DFT results

compound	space group	case	method	calculated band gap [eV]	observed
RuB2-type OsB₂	-	(001) plane strained biaxially by +2%	rMS-RPBEl	0.00	unstrained OsB2 (Pmmn): band gap = 0 eV (a metal, no gap)
Ta2Mn	I4/mmm	-	MS-B86bl	0.00	-